Computed values

Formula & Symmetry & System & measured & Functional & Remark & Result \\
\hline
YAgOTe & P4/nmm & hole carriers & - & r2SCAN with spin–orbit coupling & - & Seebeck coefficient at 900 K and a carrier concentration of 1e+18 cm⁻³ 716 uV/K; Seebeck coefficient at 900 K and a carrier concentration of 1e+19 cm⁻³ 519 uV/K; Seebeck coefficient at 900 K and a carrier concentration of 1e+20 cm⁻³ 327 uV/K; Seebeck coefficient at 900 K and a carrier concentration of 1e+21 cm⁻³ 149 uV/K \\
GdAgGe & P-62m & - & - & r²SCAN & - & Gd 5d PDOS per atom integrated over occupied states 2.2; occupied Gd 5d band center relative to the Fermi level -2.52 eV; Gd 4f PDOS per atom integrated over occupied states 7.0; occupied Gd 4f band center relative to the Fermi level -5.50 eV; Ag 4d PDOS per atom integrated over occupied states 9.7; occupied Ag 4d band center relative to the Fermi level -5.13 eV \\
Ca3FeCl8 & C222 & - & - & HSE06 & - & maximum absolute local magnetic moment on Fe (atomic-sphere integration) 3.62 μB \\
alpha-Al2O3 & R-3c & C on O's site next to Zr on Al's site & - & PBE0 & C_O–Zr_Al(+4) may not be converged; the host may rearrange around C_O–Zr_Al(+4) & binding energy of the complex ((C_O-Zr_Al)^{4+} formed from C_O^{3+} + Zr_Al^{+}, isolated defects minus complex) -1.07 eV \\
amorphous Ba2Sc2O5 on GaN & - & - & - & r2SCAN with hybrid band edges & a learned potential made the glass & valence band offset (barrier for holes) 0.263 eV \\
ZrTiCu4In2 & P4/mmm & - & - & PET-OMat-S (machine-learned potential) & - & G_Hill 46.90 GPa; VRH-averaged elastic modulus E 123.7 GPa; c11 193.5 GPa; c12 50.09 GPa; c13 97.09 GPa; c33 149.1 GPa \\
BiIn2Se4 & P4/nnc & - & - & r2SCAN and r2SCAN+rVV10 & - & highest polar LO phonon frequency 245 cm⁻¹ \\
Zr5Pd & Cmmm & - & - & r²SCAN & - & bulk resistivity times mean free path along the axis where the product is largest 20.3 ×10⁻¹⁶ Ω m² \\
NiV2O6 & Pmc2_1 & - & - & r2SCAN+U & - & shear modulus G 29 GPa; Young's modulus 77 GPa \\
Cu2Ti3O8 & C2/m & (111) surface plane, terminated by O over CuTiO2, from the bulk band edges & - & r²SCAN & - & E_vac − E_VBM 6.77 eV \\
MgRu2Al3 & P4/mmm & - & - & r²SCAN & - & average Bader volume of Mg 6.2 Å³; average Bader volume of Ru 25.5 Å³; average Bader volume of Al 10.4 Å³ \\
ilmenite-type LiNbO3 & R-3 & - & LiNbO3 (rhombohedral, R3c): formation enthalpy -1342 kJ/mol (powder, 298 K, oxide melt solution calorimetry with thermochemical cycle) & r²SCAN & - & ΔEf -2.77 eV/atom \\
C3H8ClNO2 & P2_1/c & - & - & r2SCAN+rVV10 & - & main component Vzz of the EFG tensor at N 2.73 ×10²¹ V/m²; N-site field-gradient asymmetry parameter 0.31; N NQCC (absolute value) 1.35 MHz; highest N NQR frequency 1.12 MHz; main component Vzz of the EFG tensor at Cl 2.51 ×10²¹ V/m²; Cl-site field-gradient asymmetry parameter 0.80 \\
C10H8Cl2Cu2N2 & P2_1/c & - & - & r2SCAN+rVV10 shifted to the HSE06 gap & - & long-wavelength index of refraction 2.05; optical dielectric constant 4.20; refractive index n (λ = 589 nm) 2.41; optical anisotropy Δn in the long-wavelength limit 0.705; refractive-index anisotropy at 589 nm 1.311; direct absorption onset at α = 1 μm⁻¹ 2.23 eV \\
K3Cu2F7 & I4/mmm & (101) surface, ending in half a plane of K over F, K and F & - & r²SCAN & - & change in distance of the outermost K atoms from the slab midplane on relaxation -0.11 angstrom \\
L10 CoPt & - & Mg-on-Pt substitution, on 1 of 16 sublattice sites & - & r²SCAN & - & lattice parameter a 2.673 angstrom; c-axis lattice parameter 3.747 angstrom; average bond length at the dopant site (12 nearest neighbors) 2.691 angstrom; lattice volume change on a per-atom basis 0.295 % \\
La3Mg & Pm-3m & - & - & r²SCAN & - & La–La nearest-neighbor distance 3.63 angstrom; shortest La–Mg distance 3.63 angstrom \\
V2MoCr & Imm2 & - & - & r²SCAN & - & Curie point temperature 463 K; T_ord (mean field) 771 K; Weiss temperature θW -881 K \\
Ba4IrO7 & P-1 & - & - & r²SCAN & - & maximum local magnetic moment 1.14 μB; μ0M 0.00 T; energy of the lowest non-ferromagnetic order relative to the ferromagnetic state -18 meV per magnetic atom \\
La4BiTe3 & I4/mmm & - & - & r2SCAN+rVV10 & - & shear modulus G 28.3 GPa; Young's modulus 73.2 GPa; Poisson's ratio σ 0.29; crystallographic density Dx 6.93 g/cc; bulk modulus (K) 58.8 GPa; universal elastic anisotropy (AU) 3.6 \\
BaAlF5 & P2_12_12_1 & at T = 600 K & - & r²SCAN & - & cubic anharmonicity of the forces at classical thermal amplitudes as a percentage of the harmonic term 23; four-phonon percentage of the total scattering rate of heat-carrying phonons 16; percentage contribution of tunneling to thermal conductivity 43 \\
SrCaNi4F12 & C2/m & +2% biaxial strain in the (001) plane & - & B1WC & - & maximum site-projected spin moment 1.756 μB \\
BaRhPdAl5 & Imm2 & - & - & r²SCAN & - & C44 36.3 GPa; C55 40.0 GPa; C66 63.4 GPa \\
Ta3Pd & Pm-3n & - & - & r2SCAN+D3(BJ)-ATM & - & density of states N(E) averaged over approximately EF ± 0.4 eV 0.954 states/eV per atom \\
CaMg6ZnO8 & P4/mmm & - & - & r²SCAN & without LO-TO splitting & ω_max(Γ) 639 cm⁻¹ \\
Rb2UO2Cl4·2H2O & P-1 & - & - & r2SCAN shifted to the HSE06 gap & - & real part of the refractive index for E ∥ a at 589 nm 1.64; refractive index at 589 nm in a direction 49° from the b axis 1.65; refractive index (589 nm, 36° from c) 1.67 \\
Be2PoTe & P-4m2 & (112) surface & - & r2SCAN+rVV10 & - & E_vac − E_VBM 5.17 eV \\
CsNiVBr6 & C2 & - & - & r2SCAN+U+rVV10 & - & Br 4p PDOS per atom integrated over occupied states 5.5; band center ε_4p − E_VBM of occupied Br states -1.93 eV \\
Ca6CoN5 & P6_3/mcm & - & - & r²SCAN & - & energy above hull (E_hull) 0.0 meV per atom; cohesive energy 4.34 eV/atom; crystallographic density Dx 3.02 g/cc \\
skutterudite Rh2Ge3Se3 & - & (01-12) surface plane, terminated by 2 Ge over 2 Se and, on the other side, terminated by Se over Ge & - & r²SCAN & - & average surface energy of the two slab faces 1.11 J/m²; average of the principal surface stresses (mean of both faces, tension positive) -0.1 N/m \\
Li3RaSb2 & C2/m & - & - & r2SCAN+rVV10 & - & shortest Li–Sb distance 2.77 angstrom; Li–Li nearest-neighbor distance 2.84 angstrom; shortest Ra–Sb distance 3.63 angstrom \\
Y2Co3Ge & P6_3/mmc & - & - & r²SCAN & - & Curie point temperature 608 K; T_ord (mean field) 1260 K; Weiss temperature θW 1260 K; bandwidth of spin-wave excitations 864 meV \\